Simulation summary

When Hg2GeSe4 (I-4) is calculated with r2SCAN+rVV10, the calculated band-gap energy is 0.75 eV. In the lab, Hg2GeSe4 (I-4) shows an optical gap of 1.17 eV (at an unstated temperature, by diffuse reflectance).